- PuCuKCl6 [P-1, No. 2]: r2SCAN+U+rVV10 Cu spin moment magnitude (with SOC) 0.20 Bohr magnetons, Pu spin moment magnitude (with SOC) 3.92 Bohr magnetons, spin contribution to the total magnetic moment with SOC 3.85 μB per formula unit
- AlGeSe [R-3m, No. 166], mobile electrons: HSE06 + spin-orbit coupling 900 K Seebeck coefficient when doped to 1e+18 carriers per cubic centimeter -687 μV/K, 900 K Seebeck coefficient when doped to 1e+19 carriers per cubic centimeter -492 μV/K, 900 K Seebeck coefficient when doped to 1e+20 carriers per cubic centimeter -296 μV/K, 900 K Seebeck coefficient when doped to 1e+21 carriers per cubic centimeter -124 μV/K
- Na2TiO3, (001) film, about 8 Å thick, with Li for the outermost Na: GGA-PBEsol electron affinity 2.66 eV
- In2Mo2TiC2 [P6_3/mmc, No. 194], (0001) slab: the study of adsorption in HSE06+D4 (starting from r2SCAN's structures) H* adsorption energy ΔE_ads (hybrid DFT, HSE06+D4) -0.04 eV
- MgPd2Sb2 [Pmmn]: r²SCAN C_abs/V of a small sphere in water (400–700 nm) 22 μm²/μm³, C_abs/V of a small sphere in water (700–1350 nm) 4.9 μm²/μm³
- tetragonal BaZrN2(001)/cubic IrP3(100) junction: r2SCAN+rVV10 with HSE06 band edges band offset VBM(BaZrN2) − VBM(IrP3) -0.81 eV, band offset CBM(BaZrN2) − CBM(IrP3) 0.48 eV
- YNi5As2 [Immm]: r²SCAN logarithmic volume derivative of the magnetic moment 3.84
- InMg2AgTe4 [I-42m, No. 121], H at an interstitial site (H_i), in the growth that favours it most: r2SCAN+rVV10 with HSE06 band edges defect formation energy with EF halfway between the VBM and CBM 1.80 eV
- scandium monosulfide [P6_3/mmc, No. 194]: r²SCAN reflectivity for light of wavelength 450 nm 21 %, reflectivity for light of wavelength 550 nm 43 %, reflectivity for light of wavelength 633 nm 56 %, reflectivity for light of wavelength 650 nm 58 %
- Mn4Cu6Sr3Ba3O8S6 [P1, No. 1]: r2SCAN+U magnetic moment per atom 0.00 μB per atom
- FeNbTa [Imma, No. 74]: PBEsol+SOC electronic density of states near the Fermi level (within about 0.2 eV) 1.077 states/eV per atom
- Nb3Sc11O24 [P1, No. 1], vacancy on the Nb sublattice (VNb), site 1a at 0.39 0.68 0.84: r2SCAN with HSE06 band edges E(0/−1) - E_VBM 1.57 eV, E_CBM - E(0/−1) 3.23 eV, E(−1/−5) - E_VBM 1.91 eV, E_CBM - E(−1/−5) 2.89 eV
- Ga9Cu37Si6 [R3m, No. 160], wavelength: 633, thickness: 10: r2SCAN, for the best-conducting or the mean polarisation (remark: above a zero of ε1 at 0.65 eV that is too damped to count) energy of the lowest-lying plasmon mode for the most conducting or the mean polarization 15.36 eV
- SC16 GaAs [Pa-3], +2.25% biaxial strain in the (111) plane: BEEF-vdW (remark: doubtful: differences from other cells or methods may come from unequal k-meshes, smearings or other settings; without LO-TO splitting) highest-frequency Γ mode without LO–TO splitting 233 cm⁻¹ [observed: unstrained GaAs (F-43m): highest zone-centre phonon = 267.5 cm⁻¹ (zone-centre TO phonon)]
- AlCu3S4 [I-42m, No. 121], neutral vacancy on the Cu sublattice (VCu) (site 2 of 2), 40-atom cell, from the pure elements: r2SCAN+D3(BJ)-ATM formation energy 1.90 eV
- wurtzite beryllium oxide [P6_3mc, No. 186], +1% uniaxial strain along [1-100]: Tersoff (force field) volume per atom 7.5 Å³ per atom [observed: unstrained BeO (P63mc): volume = 6.90 Å³/atom (diffraction)]
- silver hexaselenohypodiphosphate [P2_12_12_1, No. 19], substitutional I impurity at the Se site (ISe), site 4a at 0.21 0.88 0.74, in the growth that favours it most: r2SCAN with HSE06 band edges defect formation energy with EF halfway between the VBM and CBM 1.75 eV
- Li3GdB2O6 [P2_1/c, No. 14], at 300 K: r²SCAN cubic anharmonicity of the forces at classical thermal amplitudes as a percentage of the harmonic term 14, percentage contribution of four-phonon processes to the scattering of heat-carrying phonons 5, coherence contribution to lattice thermal conductivity in percent 15
- MoTaC [P4/nmm, No. 129]: r²SCAN 5d-projected electron count per Ta site in the occupied bands 3.7, 4d-projected electron count per Mo site in the occupied bands 5.2, Mo 4d-band center vs. EF (occupied states) -2.76 eV, 2p-projected electron count per C site in the occupied bands 3.3, C 2p-band center vs. EF (occupied states) -4.95 eV
- Rb2CeU2S6 [C2/m]: r2SCAN+rVV10 μ_Ce 1.02 Bohr magnetons, μ_U 2.26 Bohr magnetons
- calcium gallate [Pna2_1, No. 33]: GGA-PBEsol formation enthalpy -2.29 eV/atom
- RuRaF6 [R-3m, No. 166]: r²SCAN VB1–VB2 splitting in the spin channel of the VBM 0.76 eV
- TiHfGe2Sb2 [P4mm, No. 99]: r²SCAN interband imaginary permittivity ε″ at 3 eV 21, interband imaginary permittivity ε″ at 5 eV 14
- Pd4Ni2Ge2Si [Amm2]: PET-OMat-S (machine-learned potential) volume per atom 14.0 Å³ per atom
- ZnNd2BaO5 [I4/mcm, No. 140], at 600 K: r²SCAN phonon thermal conductivity 1.8 W/(m K), isotope-pure lattice thermal conductivity (LTC) 1.8 W/(m K), phonon thermal conductivity for a grain size of 100 nm 1.6 W/(m K), lattice thermal diffusivity 0.67 mm²/s, volumetric heat capacity at constant volume 2.69 MJ/(m³ K), heat-capacity-weighted anharmonic linewidth-to-frequency ratio in percent 7.6
- amorphous Si36Ge14S50: r2SCAN+rVV10 (remark: a learned potential made the glass) density 2.39 g/cm³
- molybdenum monoarsenide [P-6m2, No. 187], on the lattice of MoP: r²SCAN wavenumber of the lowest-lying optical phonon at the Brillouin zone centre (negative if imaginary) 339.4 cm⁻¹
- ZnHgCd2Te4 [P3m1, No. 156], +2.25% shear strain between [0001] and [11-20]: HISS wavenumber of the lowest-lying optical phonon at the Brillouin zone centre (negative if imaginary) 23.42 cm⁻¹
- Al2PtMo5 [P-4m2, No. 115], on the lattice of Mo5CuAl2: LDA electronic density of states near the Fermi level (within about 0.2 eV) 0.751 states/eV per atom
- C20H32Cl2CuN4O12 [P-1]: r2SCAN+rVV10 300 K effective density of valence-band states NV 5.2e+20 per cm³, VB1–VB2 splitting in the spin channel of the VBM 0.08 eV, depth of the opposite-spin valence-band top below the VBM 0.12 eV
- SiPF7 [P1]: r2SCAN+rVV10 formation enthalpy -3.00 eV/atom
- non-crystalline Hf35.2Lu3.9O30.5N30.5: r2SCAN+rVV10 (remark: a learned potential made the glass) density 10.2 g/cm³